Simulation summary

| formula | symmetry | experiment | functional | result |
|---|---|---|---|---|
| monoclinic Li₃O₆Tc₂ | C2/m | - | DFT-HSE06 | calculated Eg (direct) 0.65 eV |
| cubic Al₃GaP₄ | P4̄3m | - | DFT-HSE06 | calculated Eg (direct) 2.31 eV; calculated SOC-corrected band gap 2.28 eV |
| orthorhombic Rb₃S₂Se | Immm | - | DFT-HSE06 | calculated Eg (direct) 2.51 eV; calculated SOC-corrected band gap 2.27 eV |
| RbLiPuO3 | P21/m | - | DFT-HSE06 | calculated Eg (direct) 2.88 eV |
| BaSO4 | Pnma | - | DFT-HSE06 | calculated Eg (direct) 8.17 eV; calculated SOC-corrected band gap 8.12 eV |
| SrCr2O4 | Pmmn | - | DFT-HSE06 | calculated Eg (direct) 4.83 eV |
| monoclinic Br₄KOTa | C2 | - | DFT-HSE06 | calculated Eg (direct) 3.28 eV; calculated SOC-corrected band gap 3.09 eV; calculated smallest direct gap including spin–orbit coupling (SOC) 3.11 eV |
| tetragonal Cs₂Cu₄Ge₄RbSe₁₂Tl | P4cc | - | DFT-HSE06 | calculated Eg (direct) 2.25 eV; calculated density 4.60 g/cm³; signed distance to the hull of all other phases (positive above) 31 meV/atom |
| trigonal F₆KTiTl | P312 | - | DFT-r2SCAN | calculated Eg (direct) 4.28 eV; calculated SOC-corrected band gap 4.20 eV |
| tetragonal Cl₅Fr₄Tl | I4 | - | DFT-HSE06 | calculated Eg (direct) 5.15 eV; calculated SOC-corrected band gap 4.81 eV; calculated smallest direct gap including spin–orbit coupling (SOC) 4.84 eV |
| monoclinic CoO₁₂S₃Ti | Cc | - | DFT-HSE06 | calculated Eg (direct) 3.03 eV |
| tetragonal Cl₄K₂O₂Os | I4/mmm | - | DFT-HSE06 | calculated Eg (direct) 3.34 eV; calculated SOC-corrected band gap 3.24 eV; calculated smallest direct gap including spin–orbit coupling (SOC) 3.29 eV |
| rock-salt MgSe | Fm-3m | MgSe (zinc blende, F-43m): band gap = 4.05 eV (300 K) | r²SCAN+rVV10 | calculated Eg (direct) 3.48 eV |
| orthorhombic CCa₄N₄ | Pnma | - | DFT-HSE06 | calculated Eg (direct) 2.79 eV; calculated SOC-corrected band gap 2.79 eV |
| Ba3SiO | Pnma | band gap = 0.62 eV (orthorhombic inverse perovskite, ceramic, 300 K, diffuse reflectance) | DFT-HSE06 | calculated Eg (direct) 0.60 eV; calculated SOC-corrected band gap 0.60 eV |
| triclinic Br₅CGd₃ | P1̄ | - | DFT-HSE06 | calculated Eg (direct) 1.08 eV |
| orthorhombic H₄PbSe | Cmcm | - | DFT-HSE06 | calculated Eg (direct) 2.90 eV; calculated SOC-corrected band gap 2.20 eV; calculated smallest direct gap including spin–orbit coupling (SOC) 2.33 eV |
| C21H24O11 | P1 | - | DFT-HSE06 | calculated Eg (direct) 4.45 eV; calculated SOC-corrected band gap 4.45 eV |
| Na3AlP3O9N | P213 | - | DFT-HSE06 | calculated Eg (direct) 6.94 eV; calculated SOC-corrected band gap 6.92 eV |
| monoclinic Na₂O₆Pd₂Zn | C2/m | - | DFT-HSE06 | calculated Eg (direct) 3.11 eV; calculated SOC-corrected band gap 3.04 eV |
| tetragonal AlGaHgSe₄ | I4̄ | - | DFT-HSE06 | calculated Eg (direct) 2.30 eV; calculated SOC-corrected band gap 2.16 eV; calculated smallest direct gap including spin–orbit coupling (SOC) 2.16 eV |
| La2(Te2O4)(SO4)2 | P-1 | - | r²SCAN+rVV10 | calculated Eg (direct) 1.63 eV |
| cubic MgSe₄Y₂ | Fd3̄m | - | GW (G₀W₀@r²SCAN) | calculated Eg (direct) 2.98 eV; QP weight at the VBM 0.78; quasiparticle residue at the bottom of the conduction band 0.80; calculated SOC-corrected band gap 2.85 eV; calculated smallest direct gap including spin–orbit coupling (SOC) 2.85 eV |
| VSbO4 | I41md | - | DFT-r2SCAN | calculated Eg (direct) 0.69 eV |